{"formula": "rhombohedral Ti8C5", "sg": "R-3m, #166", "xc": "r2SCAN", "constant-volume heat capacity (Cv, 50 K) [J/(mol K)]": 13, "constant-volume heat capacity (Cv, 100 K) [J/(mol K)]": 73, "constant-volume heat capacity (Cv, 200 K) [J/(mol K)]": 179, "constant-volume heat capacity (Cv, 298 K) [J/(mol K)]": 238, "constant-volume heat capacity (Cv, 600 K) [J/(mol K)]": 298, "constant-volume heat capacity (Cv, 1000 K) [J/(mol K)]": 315}
{"formula": "orthorhombic TbNiIn2", "sg": "Cmcm, #63", "xc": "r2SCAN", "constant-volume heat capacity (Cv, 50 K) [J/(mol K)]": 42.8, "constant-volume heat capacity (Cv, 100 K) [J/(mol K)]": 76.8, "constant-volume heat capacity (Cv, 200 K) [J/(mol K)]": 93.2, "constant-volume heat capacity (Cv, 298 K) [J/(mol K)]": 96.8, "constant-volume heat capacity (Cv, 600 K) [J/(mol K)]": 98.8, "constant-volume heat capacity (Cv, 1000 K) [J/(mol K)]": 99.6}
{"formula": "BaCaFe4O8", "sg": "P-31m", "xc": "r²SCAN+U", "constant-volume heat capacity (Cv, 50 K) [J/(mol K)]": 55, "constant-volume heat capacity (Cv, 100 K) [J/(mol K)]": 132, "constant-volume heat capacity (Cv, 200 K) [J/(mol K)]": 224, "constant-volume heat capacity (Cv, 298 K) [J/(mol K)]": 273, "constant-volume heat capacity (Cv, 600 K) [J/(mol K)]": 325, "constant-volume heat capacity (Cv, 1000 K) [J/(mol K)]": 340}
{"formula": "monoclinic CsFeF3", "sg": "C2/c, #15", "xc": "r²SCAN+U", "constant-volume heat capacity (Cv, 50 K) [J/(mol K)]": 32.0, "constant-volume heat capacity (Cv, 100 K) [J/(mol K)]": 69.5, "constant-volume heat capacity (Cv, 200 K) [J/(mol K)]": 102.5, "constant-volume heat capacity (Cv, 298 K) [J/(mol K)]": 113.5, "constant-volume heat capacity (Cv, 600 K) [J/(mol K)]": 121.5, "constant-volume heat capacity (Cv, 1000 K) [J/(mol K)]": 123.5}
{"formula": "La3NiPd2Sn3", "sg": "P-62m", "xc": "r2SCAN", "constant-volume heat capacity (Cv, 50 K) [J/(mol K)]": 110.7, "constant-volume heat capacity (Cv, 100 K) [J/(mol K)]": 182.7, "constant-volume heat capacity (Cv, 200 K) [J/(mol K)]": 212.4, "constant-volume heat capacity (Cv, 298 K) [J/(mol K)]": 218.7, "constant-volume heat capacity (Cv, 600 K) [J/(mol K)]": 223.2, "constant-volume heat capacity (Cv, 1000 K) [J/(mol K)]": 224.1}
{"formula": "triclinic YPSe2S2", "sg": "P-1, #2", "xc": "r²SCAN+rVV10", "constant-volume heat capacity (Cv, 50 K) [J/(mol K)]": 41.4, "constant-volume heat capacity (Cv, 100 K) [J/(mol K)]": 82.8, "constant-volume heat capacity (Cv, 200 K) [J/(mol K)]": 118.8, "constant-volume heat capacity (Cv, 298 K) [J/(mol K)]": 133.2, "constant-volume heat capacity (Cv, 600 K) [J/(mol K)]": 144.6, "constant-volume heat capacity (Cv, 1000 K) [J/(mol K)]": 147.6}
{"formula": "rhombohedral NaNiAsO4", "sg": "R-3, #148", "xc": "r²SCAN+U", "constant-volume heat capacity (Cv, 50 K) [J/(mol K)]": 26.6, "constant-volume heat capacity (Cv, 100 K) [J/(mol K)]": 63.0, "constant-volume heat capacity (Cv, 200 K) [J/(mol K)]": 108.5, "constant-volume heat capacity (Cv, 298 K) [J/(mol K)]": 132.3, "constant-volume heat capacity (Cv, 600 K) [J/(mol K)]": 160.3, "constant-volume heat capacity (Cv, 1000 K) [J/(mol K)]": 168.7}
{"formula": "monoclinic BiCrO4F", "sg": "C2/m, #12", "xc": "r2SCAN", "constant-volume heat capacity (Cv, 50 K) [J/(mol K)]": 41.3, "constant-volume heat capacity (Cv, 100 K) [J/(mol K)]": 75.6, "constant-volume heat capacity (Cv, 200 K) [J/(mol K)]": 114.8, "constant-volume heat capacity (Cv, 298 K) [J/(mol K)]": 135.1, "constant-volume heat capacity (Cv, 600 K) [J/(mol K)]": 160.3, "constant-volume heat capacity (Cv, 1000 K) [J/(mol K)]": 168.7}
{"formula": "RbMnAs", "sg": "P4/nmm", "xc": "r²SCAN+rVV10", "constant-volume heat capacity (Cv, 50 K) [J/(mol K)]": 30.6, "constant-volume heat capacity (Cv, 100 K) [J/(mol K)]": 55.5, "constant-volume heat capacity (Cv, 200 K) [J/(mol K)]": 69.0, "constant-volume heat capacity (Cv, 298 K) [J/(mol K)]": 72.0, "constant-volume heat capacity (Cv, 600 K) [J/(mol K)]": 74.1, "constant-volume heat capacity (Cv, 1000 K) [J/(mol K)]": 74.7}
{"formula": "rhombohedral Sr4PtO6", "sg": "R-3c, #167", "xc": "r2SCAN", "constant-volume heat capacity (Cv, 50 K) [J/(mol K)]": 46, "constant-volume heat capacity (Cv, 100 K) [J/(mol K)]": 113, "constant-volume heat capacity (Cv, 200 K) [J/(mol K)]": 195, "constant-volume heat capacity (Cv, 298 K) [J/(mol K)]": 230, "constant-volume heat capacity (Cv, 600 K) [J/(mol K)]": 262, "constant-volume heat capacity (Cv, 1000 K) [J/(mol K)]": 270}
{"formula": "orthorhombic ZnSnSbAs", "sg": "I212121, #24", "xc": "r²SCAN+rVV10", "constant-volume heat capacity (Cv, 50 K) [J/(mol K)]": 37.6, "constant-volume heat capacity (Cv, 100 K) [J/(mol K)]": 69.6, "constant-volume heat capacity (Cv, 200 K) [J/(mol K)]": 90.0, "constant-volume heat capacity (Cv, 298 K) [J/(mol K)]": 95.2, "constant-volume heat capacity (Cv, 600 K) [J/(mol K)]": 98.8, "constant-volume heat capacity (Cv, 1000 K) [J/(mol K)]": 99.2}
{"formula": "trigonal calcium antimonide (Ca3Sb2)", "sg": "P-3m1, #164", "xc": "r²SCAN+rVV10", "constant-volume heat capacity (Cv, 50 K) [J/(mol K)]": 50.0, "constant-volume heat capacity (Cv, 100 K) [J/(mol K)]": 92.0, "constant-volume heat capacity (Cv, 200 K) [J/(mol K)]": 114.5, "constant-volume heat capacity (Cv, 298 K) [J/(mol K)]": 120.0, "constant-volume heat capacity (Cv, 600 K) [J/(mol K)]": 123.5, "constant-volume heat capacity (Cv, 1000 K) [J/(mol K)]": 124.5}
{"formula": "trigonal Sc4In2O9", "sg": "P-3c1, #165", "xc": "r2SCAN", "constant-volume heat capacity (Cv, 50 K) [J/(mol K)]": 28, "constant-volume heat capacity (Cv, 100 K) [J/(mol K)]": 102, "constant-volume heat capacity (Cv, 200 K) [J/(mol K)]": 226, "constant-volume heat capacity (Cv, 298 K) [J/(mol K)]": 290, "constant-volume heat capacity (Cv, 600 K) [J/(mol K)]": 350, "constant-volume heat capacity (Cv, 1000 K) [J/(mol K)]": 364}
{"formula": "tetragonal Ba2HfSe2S2", "sg": "I4/mmm, #139", "xc": "r²SCAN+rVV10", "constant-volume heat capacity (Cv, 50 K) [J/(mol K)]": 79.1, "constant-volume heat capacity (Cv, 100 K) [J/(mol K)]": 128.1, "constant-volume heat capacity (Cv, 200 K) [J/(mol K)]": 157.5, "constant-volume heat capacity (Cv, 298 K) [J/(mol K)]": 165.9, "constant-volume heat capacity (Cv, 600 K) [J/(mol K)]": 172.2, "constant-volume heat capacity (Cv, 1000 K) [J/(mol K)]": 173.6}
{"formula": "C6H10CdCl4N2", "sg": "P21/c", "xc": "r²SCAN+rVV10", "constant-volume heat capacity (Cv, 50 K) [J/(mol K)]": 76, "constant-volume heat capacity (Cv, 100 K) [J/(mol K)]": 140, "constant-volume heat capacity (Cv, 200 K) [J/(mol K)]": 212, "constant-volume heat capacity (Cv, 298 K) [J/(mol K)]": 258, "constant-volume heat capacity (Cv, 600 K) [J/(mol K)]": 370, "constant-volume heat capacity (Cv, 1000 K) [J/(mol K)]": 453}
{"formula": "Fe3TiO6", "sg": "P1", "xc": "r²SCAN+U", "constant-volume heat capacity (Cv, 50 K) [J/(mol K)]": 18, "constant-volume heat capacity (Cv, 100 K) [J/(mol K)]": 67, "constant-volume heat capacity (Cv, 200 K) [J/(mol K)]": 150, "constant-volume heat capacity (Cv, 298 K) [J/(mol K)]": 192, "constant-volume heat capacity (Cv, 600 K) [J/(mol K)]": 232, "constant-volume heat capacity (Cv, 1000 K) [J/(mol K)]": 243}
{"formula": "tetragonal Ti2Pd2InSb", "sg": "I-42d, #122", "xc": "r2SCAN", "constant-volume heat capacity (Cv, 50 K) [J/(mol K)]": 39.0, "constant-volume heat capacity (Cv, 100 K) [J/(mol K)]": 94.2, "constant-volume heat capacity (Cv, 200 K) [J/(mol K)]": 131.4, "constant-volume heat capacity (Cv, 298 K) [J/(mol K)]": 141.0, "constant-volume heat capacity (Cv, 600 K) [J/(mol K)]": 147.6, "constant-volume heat capacity (Cv, 1000 K) [J/(mol K)]": 148.8}
{"formula": "orthorhombic NdCrS3", "sg": "Pnma, #62", "xc": "r2SCAN", "constant-volume heat capacity (Cv, 50 K) [J/(mol K)]": 22.0, "constant-volume heat capacity (Cv, 100 K) [J/(mol K)]": 61.0, "constant-volume heat capacity (Cv, 200 K) [J/(mol K)]": 100.0, "constant-volume heat capacity (Cv, 298 K) [J/(mol K)]": 112.5, "constant-volume heat capacity (Cv, 600 K) [J/(mol K)]": 121.5, "constant-volume heat capacity (Cv, 1000 K) [J/(mol K)]": 123.5}
{"formula": "SnTa3S6", "sg": "P63/mcm", "xc": "r2SCAN", "constant-volume heat capacity (Cv, 50 K) [J/(mol K)]": 54, "constant-volume heat capacity (Cv, 100 K) [J/(mol K)]": 116, "constant-volume heat capacity (Cv, 200 K) [J/(mol K)]": 193, "constant-volume heat capacity (Cv, 298 K) [J/(mol K)]": 220, "constant-volume heat capacity (Cv, 600 K) [J/(mol K)]": 242, "constant-volume heat capacity (Cv, 1000 K) [J/(mol K)]": 247}
{"formula": "Zn2WO4", "sg": "C2/c", "xc": "r²SCAN+U", "constant-volume heat capacity (Cv, 50 K) [J/(mol K)]": 34.3, "constant-volume heat capacity (Cv, 100 K) [J/(mol K)]": 71.4, "constant-volume heat capacity (Cv, 200 K) [J/(mol K)]": 114.8, "constant-volume heat capacity (Cv, 298 K) [J/(mol K)]": 137.2, "constant-volume heat capacity (Cv, 600 K) [J/(mol K)]": 162.4, "constant-volume heat capacity (Cv, 1000 K) [J/(mol K)]": 170.1}
{"formula": "GdFe4B", "sg": "P6/mmm", "xc": "r2SCAN", "constant-volume heat capacity (Cv, 50 K) [J/(mol K)]": 24.0, "constant-volume heat capacity (Cv, 100 K) [J/(mol K)]": 70.8, "constant-volume heat capacity (Cv, 200 K) [J/(mol K)]": 115.2, "constant-volume heat capacity (Cv, 298 K) [J/(mol K)]": 131.4, "constant-volume heat capacity (Cv, 600 K) [J/(mol K)]": 144.6, "constant-volume heat capacity (Cv, 1000 K) [J/(mol K)]": 147.6}
{"formula": "C14 CaMg2", "xc": "r2SCAN", "constant-volume heat capacity (Cv, 50 K) [J/(mol K)]": 20.1, "constant-volume heat capacity (Cv, 100 K) [J/(mol K)]": 49.2, "constant-volume heat capacity (Cv, 200 K) [J/(mol K)]": 66.6, "constant-volume heat capacity (Cv, 298 K) [J/(mol K)]": 71.1, "constant-volume heat capacity (Cv, 600 K) [J/(mol K)]": 73.8, "constant-volume heat capacity (Cv, 1000 K) [J/(mol K)]": 74.4, "experimental value": "heat capacity = 74.31 J/(mol K) (polycrystal, 298.15 K, drop calorimetry)"}
{"formula": "trigonal manganese phosphorus trisulfide (MnPS3)", "sg": "P-31m, #162", "xc": "r²SCAN+rVV10", "constant-volume heat capacity (Cv, 50 K) [J/(mol K)]": 24.0, "constant-volume heat capacity (Cv, 100 K) [J/(mol K)]": 58.5, "constant-volume heat capacity (Cv, 200 K) [J/(mol K)]": 92.5, "constant-volume heat capacity (Cv, 298 K) [J/(mol K)]": 106.5, "constant-volume heat capacity (Cv, 600 K) [J/(mol K)]": 119.5, "constant-volume heat capacity (Cv, 1000 K) [J/(mol K)]": 122.5}
{"formula": "trigonal Ca2SnBr6", "sg": "P-31m, #162", "xc": "r²SCAN+rVV10", "constant-volume heat capacity (Cv, 50 K) [J/(mol K)]": 114.3, "constant-volume heat capacity (Cv, 100 K) [J/(mol K)]": 178.2, "constant-volume heat capacity (Cv, 200 K) [J/(mol K)]": 210.6, "constant-volume heat capacity (Cv, 298 K) [J/(mol K)]": 217.8, "constant-volume heat capacity (Cv, 600 K) [J/(mol K)]": 223.2, "constant-volume heat capacity (Cv, 1000 K) [J/(mol K)]": 224.1}